With HSE06+D3, we obtain for Br2O4Sr in Ccce, orthorhombic (on the lattice of SrO4Cl2) a lowest optical phonon at the zone centre (negative if imaginary) of 74.94 cm⁻¹.

With r2SCAN, we obtain for AcLaO2Te in I4mm, tetragonal (at 600 K) a frequency below which heat is carried (50%) of 58 cm-1 and a frequency below which heat is carried (90%) of 324 cm-1.

Calculations on Ag5Al in C2/m, monoclinic with r2SCAN yield a nearest neighbours (Ag–Ag) of 2.80 Å and a nearest neighbours (Ag–Al) of 2.86 Å.

With r2SCAN, we obtain for Ag2F6Ru in P4/mnc, tetragonal an energy above hull of 32 meV/atom, a cohesive energy of 3.56 eV/atom and a density of 5.42 g/cm³.

With r2SCAN+U, we obtain for F2OPu in C2/c, monoclinic a magnetisation of 0.72 T.

Calculations on NaCd(BF4)F2 in C2 with HSE06 yield a calculated band gap of 6.32 eV.

Calculations on O8TiW2 in P-3m1, trigonal with N12 yield a mean electronic relative permittivity of 4.403, a long-wavelength refractive index (mean over directions) of 2.098 and a birefringence (extraordinary less ordinary index) of -0.195.

Calculations on HfCoZnAl in F-43m with r2SCAN yield a states at the Fermi level per eV per atom of its element (Hf 5d) of 0.15, a states at the Fermi level per eV per atom of its element (Co 3d) of 0.38, a states at the Fermi level per eV per atom of its element (Zn 3d) of 0.007 and a states at the Fermi level per eV per atom of its element (Al 3p) of 0.077.

With r2SCAN+rVV10, we obtain for BaHBr in P4/nmm a highest mode slope of 21.0 cm-1/GPa, a highest mode Gruneisen parameter of 0.82, a least Gruneisen parameter of modes from 50 cm-1 of 0.6 and a bulk modulus of 34 GPa.

Calculations on glassy Ge49Te30Sb21 with r2SCAN with HSE06's shift (remark: a learned potential made the glass) yield a refractive index at 1550 nm of 5.076.

Calculations on MoO6PaZr in P-31c, trigonal with HSE06 yield a sizes of the largest moments within atomic spheres (Mo) of 1.84 μB.

Calculations on LaYNi2B2N2 in P4mm with r2SCAN yield a colour CIELAB (L*) of 65, a colour CIELAB (a*) of -1, a colour CIELAB (b*) of 4 and a colour CIELAB (C*) of 4.

Calculations on HfMg14Sb in Amm2, orthorhombic with r2SCAN yield a plasma frequency of 4.32 eV, a rms Fermi velocity of 5.80 ×10⁵ m/s, a resistivity times mean free path of 16.5 ×10⁻¹⁶ Ω m², a lowest plasma frequency of 3.88 eV, a highest plasma frequency of 4.72 eV and a resistivity times mean free path along best axis of 14.4 ×10⁻¹⁶ Ω m².

With r2SCAN+U+rVV10, we obtain for CsI3Ni in P63/mmc, hexagonal a volume of 37.0 Å³/atom. In the lab, it shows a volume of 36.41 Å³/atom (100 K, diffraction).

With r2SCAN+rVV10, we obtain for the trigonal CaMg2N2(0001)/cubic AgBr(111) interface a work of separation of 0.867 J/m², a shortest distance across of 2.21 Å and an interface dipole of -1.88 eV.

Calculations on Br6LiSnTl2 in P21/c, monoclinic with r2SCAN+rVV10 yield an energy above hull of 60 meV/atom, a cohesive energy of 2.88 eV/atom, a density of 5.60 g/cm³ and a formation energy with spin-orbit coupling of -0.971 eV/atom.